La2NiTiO6 (space group R-3, no. 148) / PBEsol (remark: not the ground state) / energy of formation -2.91 eV per atom
K3PaPu2Te6 (space group C2/m) / r2SCAN+rVV10 / energy of formation -1.38 eV per atom
CsK2CoH6 (space group R-3, no. 148) / r²SCAN / energy of formation -0.25 eV per atom
Cr2GeO6 (space group P42/mnm, no. 136) / r2SCAN+U / energy of formation -1.99 eV per atom
Cs5AcO4 (space group C2/m, no. 12) / r2SCAN+rVV10 / energy of formation -1.82 eV per atom
CsCo2S2 (space group I4/mmm, no. 139) / r²SCAN / energy of formation -0.72 eV per atom
ScIrS3 (space group R-3m, no. 166) / r2SCAN+rVV10 / energy of formation -1.23 eV per atom
AgAlSe2 (space group Ibam, no. 72) / PBEsol / energy of formation -0.53 eV per atom
CaMnPH (space group P63mc, no. 186) / LDA (remark: not the ground state; doubtful) / energy of formation -0.63 eV per atom
C13H8CuF3N2Se (space group C2/m, no. 12) / r2SCAN+rVV10 / energy of formation -0.24 eV per atom
InPS4 (space group I-4, no. 82) / optB88-vdW / energy of formation -0.40 eV per atom
LiC2S2 (space group C2/m, no. 12) / PBEsol / energy of formation -0.07 eV per atom
schreibersite (Fe3P) / vdW-DF2 / energy of formation -0.13 eV per atom [experimental value: formation enthalpy = -39 kcal/mol (298 K)]
ScNb3O6 (space group P-62m, no. 189) / r²SCAN / energy of formation -2.93 eV per atom
SrHf(BO3)2 (space group R-3, no. 148) / PBE0 / energy of formation -3.09 eV per atom
Ba6Ni7F26 (space group Immm, no. 71) / r2SCAN+U / energy of formation -3.20 eV per atom
ordered RbBa0.5Sr0.5Sb (space group P-4m2, no. 115) / PBEsol / energy of formation -0.68 eV per atom
α-GeTe (space group R3m) / r2SCAN, corrected for spin-orbit coupling / energy of formation -0.02 eV per atom [experimental value: formation enthalpy = -49.6 kJ/mol (at 298 K)]
LiCu3TiS4 (space group P-43m, no. 215) / PBEsol / energy of formation -0.86 eV per atom
Zr5GaCd2 (space group I4/mcm, no. 140) / PET-OMat-S (machine-learned potential) / energy of formation -0.18 eV per atom
GdNbO4 (space group P2/c) / PBEsol / energy of formation -3.26 eV per atom
Ba2Pt4ZnSb3 (space group P-4m2, no. 115) / r²SCAN / energy of formation -0.88 eV per atom
IrPdAl4 (space group C2/m, no. 12) / r²SCAN / energy of formation -0.69 eV per atom
Cr2NiB2 (space group Immm, no. 71) / HSE06 (remark: doubtful: it includes the strain energy of another functional's geometry) / energy of formation 0.07 eV per atom